First-principles data

Task: estimate the r2SCAN+rVV10 with HSE06 band edges result for a film of Li<sub>2</sub>Se (110) on InGaO<sub>3</sub> (11-20).
Answer: valence offset (film less substrate) 1.64 eV and conduction offset (film less substrate) 2.02 eV

Task: estimate the r2SCAN+rVV10 result for La<sub>3</sub>MgAlSe<sub>7</sub> (space group P6<sub>3</sub>, no. 173).
Answer: shear modulus 26.2 GPa, Young's modulus 67.4 GPa, Poisson ratio 0.29, density 5.47 g/cm³, hydrostatic bulk modulus 52.3 GPa and universal anisotropy index 1.0

Q: What does r2SCAN give for NiCu2 (space group P-3m1)?
A: The volume is 11.0 Å³/atom.

Q: What does r2SCAN+DMFT at 600 K with a fixed double counting give for beta-FeB (space group Pnma) (double counting: fixed, bands: r2scan, kelvin: 600)?
A: The magnetic ions' share of the states at the poorer edge of the gap by DMFT, taken as 0 if there is no gap or a wide band sets it is 0.00 %.

Task: estimate the rMS-RPBEl result for Ti<sub>2</sub>ScN (space group P6<sub>3</sub>/mmc, no. 194) (lattice parameters set to Zr<sub>2</sub>ScN values) (remark: doubtful: the cells may be in different spin or electronic states, so their differences needn't come from the stated change).
Answer: density of states within about 0.2 eV of the Fermi level 0.980 states/eV per atom

Q: What does r2SCAN give for LiPd<sub>3</sub>Al (space group Cmcm, no. 63)?
A: The permittivity at 633 nm (ε1) is -9.5 and the permittivity at 633 nm (ε2) is 13.

Q: What does r2SCAN give for lanthanum copper oxyselenide (space group P4/nmm, no. 129) (partner: Ag(001), face: (0 0 1))?
A: The work of adhesion to Ag(001) by r2SCAN is 1.20 J/m², the wetting ratio with Ag(001) by r2SCAN is 0.60 and the energy of the interface with Ag(001) by r2SCAN is 0.53 J/m².

Q: What does r2SCAN give for a Mg<sub>2</sub>Pt(110) slab (space group I4/mcm, no. 140)?
A: The surface energy is 1.12 J/m2.

Q: What does PBEsol give for GaInNAs (space group Pmn21)?
A: The calculated band gap is 0.00 eV.

Task: estimate the r2SCAN+U result for Fr<sub>3</sub>Mn<sub>2</sub>O<sub>8</sub> (space group R-3m, no. 166).
Answer: sizes of spin moments (with spin-orbit coupling, Mn) 0.49 μB and net spin moment (with spin-orbit coupling) 1.00 μB per formula unit

Task: estimate the RPBE result for Dy<sub>4</sub>GaSbS<sub>9</sub> (space group Aea2, no. 41).
Answer: volume 23.1 Å³/atom
Measurements on it find a volume of 21.73 Å³/atom (293 K, diffraction).

Task: estimate the r2SCAN+rVV10 result for C<sub>16</sub>H<sub>32</sub>N<sub>4</sub>O<sub>8</sub>S<sub>2</sub> (space group P-1, no. 2).
Answer: field gradient Vzz (S) 0.43 ×10²¹ V/m², field gradient's asymmetry (S) 0.77, quadrupole coupling size (S) 0.725 MHz and highest NQR line (S) 0.397 MHz

Task: estimate the r2SCAN+rVV10 result for C<sub>4</sub>H<sub>4</sub>Br<sub>2</sub>CuN<sub>8</sub>O<sub>6</sub> (space group P2<sub>1</sub>/c, no. 14).
Answer: elastic constant (C44) 13.5 GPa, elastic constant (C55) 11.0 GPa, elastic constant (C66) 49.1 GPa, elastic constant (C15) 7.0 GPa, elastic constant (C25) -4.6 GPa and elastic constant (C35) 0.2 GPa

Task: estimate the vdW-DF-cx result for zinc arsenide (space group P4<sub>2</sub>/nmc, no. 137).
Answer: lattice constant a 8.308 Å and lattice constant c 11.673 Å
When it is measured, a = 8.316, c = 11.76 Å (Zn3P2 type).

Q: What does r2SCAN give for Zr<sub>2</sub>Nb<sub>4</sub>Al<sub>3</sub>C<sub>3</sub> (space group C2/c, no. 15)?
A: The elastic constant (C11) is 317 GPa, the elastic constant (C12) is 103 GPa, the elastic constant (C13) is 90.8 GPa, the elastic constant (C22) is 315 GPa, the elastic constant (C23) is 89.3 GPa and the elastic constant (C33) is 296 GPa.

Task: estimate the LDA result for PbGeIn2F10 (space group C2).
Answer: calculated smallest direct gap 3.173 eV

Task: estimate the r2SCAN result for TiCuAl<sub>6</sub> (space group Cmmm, no. 65).
Answer: volume 15.5 Å³/atom

Q: What does PBEsol give for corundum-type V2O3 (space group R-3c) (+1.6% uniaxial strain along [0001]) (remark: doubtful)?
A: The volume is 9.4 Å³/atom.
When unstrained V2O3 (R-3c) is measured, the volume is 9.86 Å³/atom (diffraction).

Q: What does MS-PBEl give for an As-on-Ge substitution (AsGe) in ordered Ge<sub>0.125</sub>Si<sub>0.875</sub> (space group P2/c, no. 13) (1 out of 4) (remark: doubtful: it includes the strain energy of another functional's geometry)?
A: The substitution energy is 0.55 eV.

Q: What does r2SCAN+rVV10 give for ordered ZnTe<sub>0.5</sub>S<sub>0.5</sub> (space group R3m, no. 160)?
A: The magnetic moment is 0.00 μB/atom.

Q: What does r2SCAN+rVV10 give for a NaYbP<sub>2</sub>S<sub>6</sub>(100) slab (space group P-1, no. 2) (terminated by Na over S)?
A: The outer atoms move out from slab middle (Na) is -0.26 Å.

Task: estimate the r2SCAN with HSE06 band edges result for the H interstitial (H<sub>i</sub>) in Nb<sub>2</sub>Pd<sub>3</sub>Se<sub>8</sub> (space group Pbam, no. 55) (at the chemical potential limit most favorable to the defect).
Answer: formation energy with Fermi level in mid gap 1.13 eV

Q: What does MS2 give for rock-salt cesium hydride (space group Fm-3m, no. 225)?
A: The bulk modulus is 9 GPa.
When it is measured, the bulk modulus is 8.1 GPa (Equation of state fit to V(P) over 0-0.8 GPa).

Task: estimate the r2SCAN result for an AgAsS(011) slab (space group Pnma, no. 62).
Answer: surface energy 0.39 J/m2